Calculated properties

SnGeS3 (space group Pnma) by DFT-HSE06 => computed Eg^dir 1.68 eV, computed Eg (with SOC) 1.41 eV [experimental value: SnGeS3 (monoclinic): band gap 2.23 eV; SnGeS3 (P21/c): band gap 2.23 eV]